Cs2LiNpBr6 (space group Fm-3m) by r2SCAN+U -> magnetic moment at the Np site 3.76 μ_B
monoclinic ordered GeSe0.8S0.2 (space group #12), holes by HSE06 + spin-orbit coupling -> (S²σ/τ)_max at room temperature 6.4 ×10¹⁰ W/(m K² s), (S²σ/τ)_max at T = 600 K 38 ×10¹⁰ W/(m K² s), (S²σ/τ)_max at T = 900 K 90 ×10¹⁰ W/(m K² s)
rhombohedral BiAsSe2Te (space group #166) by HSE06+D3 -> calculated direct gap Eg,dir 1.102 eV
Ag2Ta4O11 (space group R-3c), neutral Ag vacancy, Ag-rich by DFT (r2SCAN) -> unrelaxed E_form 1.50 eV
trigonal Ag2InGaO4 (space group #164), Ga vacancy (VGa) by hybrid DFT (HSE06) -> trap level Et − Ev (-2/-1) 1.01 eV, trap depth Ec − Et (-2/-1) 0.74 eV, trap level Et − Ev (-3/-2) 1.22 eV, trap depth Ec − Et (-3/-2) 0.53 eV
rhombohedral antimony arsenide (space group #166) by r2SCAN+rVV10 -> small-sphere absorption in water over the 400–700 nm range 7.3 μm²/μm³, small-sphere absorption in water over the 700–1350 nm range 2.8 μm²/μm³
orthorhombic Pb2SnS3 (space group #44) by r2SCAN+rVV10 -> electron DOS effective mass 0.24 m0, effective density of states in the conduction band at room temperature 2.9e+18 cm^-3, energy distance from the lowest conduction band to the next 1.30 eV, valence-band hole effective mass 0.13 m0, valence band DOS mass 0.19 m0, 300 K effective density of valence-band states NV 2.1e+18 cm^-3
tetragonal ordered Sc0.5Al0.5N (space group #123), (001) plane strained biaxially by +1.6% by DFT (PBEsol) -> volume 10.1 A^3/atom
Cd3Hg2Te5 (space group Imm2), (100) surface, 4.6 Å film by DFT (r2SCAN) -> surface energy σ 0.19 J/m²
CsRbThCl6 (space group P-31c) by r2SCAN+rVV10 shifted to the HSE06 gap -> refractive index at 589 nm (E ⊥ c) 1.61, refractive index at 589 nm for light polarized along c 1.59
C8H12Li2N2O13 (space group P21/m) by r2SCAN+rVV10 -> formation enthalpy -1.00 eV per atom
trigonal CaCd2P2 (space group #164) by GW (G₀W₀@PBE) -> calculated direct gap Eg,dir 1.528 eV [observed: band gap = 1.58 eV (powder, photoluminescence)]
monoclinic C15H18O2S (space group #4) by hybrid DFT (HSE06) -> calculated Eg 4.25 eV
trigonal BeF2(10-10) deposited on hexagonal K3Sb(0001) by r2SCAN+rVV10 -> interfacial work of separation 0.82 J/m², closest atomic contact across the interface 2.36 angstrom, interface dipole Δ 2.86 eV
monoclinic Ca2CrHfO6 (space group #14) by r2SCAN+U -> E above hull 42 meV atom⁻¹, crystallographic density Dx 5.82 g cm⁻³, formation energy E_f calculated with spin–orbit coupling (SOC) -3.171 eV per atom
monoclinic Rb3Ac2BiS6 (space group #12), Mg on the Ac site (MgAc) by hybrid DFT (HSE06) -> trap level Et − Ev (-1/+1) 1.03 eV, trap depth Ec − Et (-1/+1) 2.72 eV
Hf6FeCo5 (space group Immm) by DFT (r2SCAN) -> plasma energy ħω_p 3.93 eV, rms electron group velocity at EF 4.90 ×10⁵ m/s, bulk resistivity × electron mean free path 16.6 ×10⁻¹⁶ Ω m², lowest plasma frequency ωp 3.65 eV, maximum plasma frequency 4.24 eV, ρ0λ along the best axis 14.5 ×10⁻¹⁶ Ω m²
trigonal LaPtSbO6 (space group #149) by DFT (PBEsol) -> frequency of the lowest Γ-point optical mode (negative values denote imaginary frequencies) 118.6 cm⁻¹, ε∞ (isotropic average) 4.985, direction-averaged n(0) 2.233, Δn (ne − no) -0.232
tetragonal Zr2NiPdAu2In2 (space group #115) by DFT (r2SCAN) -> plasma energy ħω_p 4.65 eV, rms electron group velocity at EF 5.93 ×10⁵ m/s, bulk resistivity × electron mean free path 14.0 ×10⁻¹⁶ Ω m², lowest plasma frequency ωp 4.48 eV, maximum plasma frequency 4.74 eV, ρ0λ along the best axis 13.5 ×10⁻¹⁶ Ω m²
monoclinic LaAg3Sn2 (space group #12) by DFT (r2SCAN) -> L* (CIELAB colour) 79, a* 0.00, b* value 1, C* value in CIELAB color space 1
tetragonal AlTiTaO6 (space group #102) by DFT (r2SCAN) -> crystallographic density Dx 6.29 g cm⁻³
tetragonal La2Pd4Ge3Sb (space group #115) by DFT (r2SCAN) -> 5p orbital population per Sb atom (occupied states) 3.3, normalized first moment of the occupied Sb 5p projected density of states about EF -3.79 eV
HgZnS2 (space group Pmc21), (010) surface, 13.8 Å film by DFT (r2SCAN) -> surface electron affinity (EA) 4.55 eV
cubic ordered W0.5Mo0.5 (space group #227), at 600 kelvin by DFT (r2SCAN) -> median heat-carrier MFP 37 nm, thermal-conductivity-weighted median phonon group velocity 2.8 km/s, median τ of heat-carrying phonons 16 ps